At the HSE06 level, Pb2CuO2Cl2 (I4/mmm, no. 139) shows a theoretical minimum direct energy gap of 2.71 eV and a theoretical Eg^SOC of 2.72 eV.
According to r2SCAN0, AlVTe2O8 (P21/c, no. 14) (structure relaxed with r2SCAN+rVV10) has a theoretical minimum direct energy gap of 4.90 eV. When it is measured, the band gap is 2.9 eV (UV-vis diffuse reflectance).
At the HSE06 level, K2Pd(NO3)4 (P21/c, no. 14) shows a theoretical minimum direct energy gap of 4.13 eV and a theoretical Eg^SOC of 4.10 eV.
According to HSE06, C19H12INO (P21, no. 4) has a theoretical minimum direct energy gap of 3.38 eV, a theoretical Eg^SOC of 3.37 eV and a theoretical direct gap Eg,dir with spin-orbit coupling included of 3.37 eV.
At the r2SCAN+rVV10 level, Nb2F13 (P-1, no. 2) shows a theoretical minimum direct energy gap of 1.24 eV.
According to HSE06, NaLiO (P4/nmm, no. 129) has a theoretical minimum direct energy gap of 5.10 eV.
At the HSE06 level, Sr7Y6SeF30 (R-3, no. 148) shows a theoretical minimum direct energy gap of 6.44 eV and a theoretical Eg^SOC of 6.35 eV.
At the HSE06 level, Mg6V2O9 (R-3, no. 148) shows a theoretical minimum direct energy gap of 2.94 eV.